As measured, unstrained Al2Se3 (wurtzite, P63mc) has a band gap of 3.1 eV (298 K). At the HSE06 hybrid DFT level, orthorhombic Al2Se3 (space group Pna21, #33) (uniaxially strained by -1.6% along [100]) shows a calculated direct band gap of 1.941 eV. At the DFT-LDA level, monoclinic Al5GaNP3As2 (space group Pm, #6) (remark: doubtful: the gap is so narrow that the bands may be crossed or inverted) shows a calculated direct band gap of 0.132 eV. At the GW (G0W0@PBEsol) level, tetragonal In2SnF4 (space group I4/mmm, #139) (in the In2PbF4 lattice) shows a calculated direct band gap of 3.278 eV and a median optical transition energy of 5.234 eV. At the HSE06 hybrid DFT level, trigonal Sn3Zn3Se4Te2 (space group P3m1, #156) (remark: doubtful: the gap is so narrow that the bands may be crossed or inverted) shows a calculated direct band gap of 0.603 eV. At the DFT (PBEsol) level, monoclinic W3Se3S2Te (space group Cm, #8) (sheared by +6.75% between the [100] and [010] axes) shows a calculated direct band gap of 1.289 eV. Experimentally, Ga0.75Al0.25N (alloy, P63mc) has a band gap of 3.95 eV (film, 106 nm, 300 K, spectroscopic ellipsometry). According to HSE06 hybrid DFT, cubic ordered Ga0.75Al0.25N (space group P-43m, #215) (+2.4% equibiaxial strain in (001)) has a calculated direct band gap of 3.331 eV. At the SCAN0 level, monoclinic Pb2Ti3O8 (space group C2/m, #12) (+1% equibiaxial strain in (010)) shows a calculated direct band gap of 4.159 eV. At the HSE06+D3(BJ) level, CdI2-type SiS2 shows a calculated direct band gap of 2.911 eV. At the HSE06 hybrid DFT level, orthorhombic Cu2SnTe3 (space group Imm2, #44) (pressure: 3 GPa) (remark: doubtful) shows a calculated direct band gap of 0.412 eV. At the r2SCANh level, tetragonal CaAgAsS4 (space group I-4, #82) shows a calculated direct band gap of 2.845 eV. According to HSE06 hybrid DFT, ScInAl2N4 (space group C2/m) (+1.6% biaxial strain in the (100) plane, other dimensions held) has a calculated direct band gap of 3.342 eV. According to r2SCAN meta-GGA, rhombohedral CdB2SiO6 (space group R-3, #148) has a calculated direct band gap of 5.232 eV. As measured, GaP (wurtzite, P63mc) has a band gap of 2.13 eV (nanostructure, 4 K). According to B1WC, wurtzite GaP (space group P63mc, #186) has a calculated direct band gap of 2.202 eV. At the HSEsol level, a 2D sheet of monoclinic Mo2SSe2Te (space group C2/m, #12) (N = 2 layers) shows a calculated direct band gap of 1.785 eV. At the GW (G0W0@r2SCAN) level, rhombohedral BaCN2 (space group R-3m, #166) (-0.5% equibiaxial strain in (0001)) shows a calculated direct band gap of 5.803 eV. According to r2SCAN meta-GGA, rhombohedral Na4CuBr5 (space group R3m, #160) has a calculated direct band gap of 1.536 eV.